First-principles data

According to DFT (PBEsol), PtCu3 (Pm-3m) (at 6 GPa) has an average volume per atom of 12.0 Å3/atom. At the r2SCAN+rVV10 level, NaPtSb (P6<sub>3</sub>mc) shows an average volume per atom of 19.7 Å3/atom. According to r2SCAN+rVV10, KB<sub>5</sub>C (Pnma) has an average volume per atom of 9.9 Å3/atom. At the DFT (PBEsol) level, hexagonal Na3P (P63/mmc) shows an average volume per atom of 23.1 Å3/atom. In the lab, Na3P (P63/mmc) shows a volume of 23.32 Å³/atom (165 K, diffraction). At the DFT (r2SCAN) level, ordered K<sub>2.5</sub>Li<sub>2.5</sub>Sb (R-3m) shows an average volume per atom of 40.2 Å3/atom. According to DFT (r2SCAN), TlSbF6 (C2) has an average volume per atom of 20.3 Å3/atom. At the DFT (PBE) level, rocksalt hafnium monocarbide (Fm-3m) shows an average volume per atom of 12.6 Å3/atom. According to r2SCAN+U, KNaAg<sub>3</sub>F<sub>5</sub> (R3m) has an average volume per atom of 14.8 Å3/atom.